## rock-salt YBi (space group Fm-3m)
DFT (PBE) results
remark: without LO-TO splitting
highest optical phonon frequency at Γ: 138 1/cm

## Sc₂AlO₃(BO₃) (space group P2₁/m, #11)
DFT (r2SCAN) results
mass density: 3.32 g/cc
crystal binding energy relative to isolated atoms: 6.87 eV atom⁻¹

## K2B12H12 (space group Fm-3)
r2SCAN+rVV10 results
calculated energy gap: 6.04 eV

## delafossite YCuO₂ (space group R3̄m, #166)
hybrid DFT (HSE06) results
calculated energy gap: 3.92 eV
experiment: YCuO2 (phase not stated): optical gap = 3.5 eV

## ordered Ga₀.₇₅Al₀.₂₅P (space group R3m, #160)
DFT (LDA) results
calculated smallest direct gap: 1.707 eV

## LuIrSn (space group P6̄2m, #189)
DFT (r2SCAN) results
mass density: 13.31 g/cc
crystal binding energy relative to isolated atoms: 5.79 eV atom⁻¹
density of states at the Fermi level: 0.56 per eV per atom

## fluorite-type BaF₂, -2.4% [001] uniaxial strain
PET-OMat-S+D3(BJ) (machine-learned potential) results
elastic strain energy: 2.460 meV/atom
stress along the uniaxial loading direction (positive for tension): -1.602 GPa

## ScInGa2O6 (space group P-3m1)
DFT (PBEsol) results
electron effective mass m*: 0.29 mₑ

## CaYSi₄ (space group I4̄m2, #119)
DFT (r2SCAN) results
mass density: 3.34 g/cc
decomposition energy (negative if stable): 43 meV/atom
crystal binding energy relative to isolated atoms: 4.64 eV atom⁻¹
density of states at the Fermi level: 0.32 per eV per atom

## LiZnP (space group F4̄3m, #216)
DFT (LDA) results
average volume per atom: 14.7 Å³/atom
experiment: volume = 16.08 Å³/atom (diffraction)

## Bi₃O₃ClF₂ (space group Pmn2₁, #31)
DFT (PBE) results
mass density: 7.89 g/cc
crystal binding energy relative to isolated atoms: 3.92 eV atom⁻¹

## TiRu (space group R3̄m, #166)
DFT (LDA) results
mean density of states in a window of roughly ±0.4 eV centred on E_F: 0.295 states/eV per atom